Ba2Ag2CoO2Se2 in I4/mmm by GGA-PBEsol => volume 19.0 Å³ per atom [expt.: volume = 19.85 Å³/atom (298 K, diffraction)]
Mn5Sn7 in I4mm by r²SCAN (remark: metallic, and in good metals electrons carry most of the heat) => bulk over shear modulus 1.69, longitudinal sound speed 3.66 km/s, transverse sound speed 2.11 km/s, mean sound speed 2.34 km/s, Debye temperature 251 K, minimum lattice thermal conductivity 0.57 W/(m K)
CaSi7N10 in Pc, hole-type charge carriers by r2SCAN+SOC => Seebeck coefficient at 900 K (doping 1e+18 per cm³) 804 μV/K, Seebeck coefficient at 900 K (doping 1e+19 per cm³) 605 μV/K, Seebeck coefficient at 900 K (doping 1e+20 per cm³) 407 μV/K, Seebeck coefficient at 900 K (doping 1e+21 per cm³) 212 μV/K
MnCu4Au in Pmmm by r²SCAN => states at the Fermi level 0.33 per eV per atom
Bi0.5Ca1.5Ru2O7 in Fd-3m, chemically disordered alloy by r²SCAN => mean sizes of spin moments in atomic spheres (Ru) 1.26 μB
BaCu6Te6Se in P2 by r²SCAN => elastic constant (C11) 78.5 GPa, elastic constant (C12) 39.6 GPa, elastic constant (C13) 43.1 GPa, elastic constant (C22) 76.5 GPa, elastic constant (C23) 39.9 GPa, elastic constant (C33) 74.9 GPa
TiWO4 in Cmmm, (111) surface, terminated by 2 O, with TiW beneath, from the bulk band edges by r2SCAN+U => surface ionization energy 5.00 eV
BaAlSn2 in Cmcm by r²SCAN => electrons per atom (filled shells, Ba 5p) 6.0, band centre from the Fermi level (filled shells, Ba 5p) -14.15 eV, electrons per atom (filled shells, Al 3p) 2.3, band centre from the Fermi level (filled shells, Al 3p) -3.73 eV, electrons per atom (filled shells, Sn 5s) 1.5, band centre from the Fermi level (filled shells, Sn 5s) -7.42 eV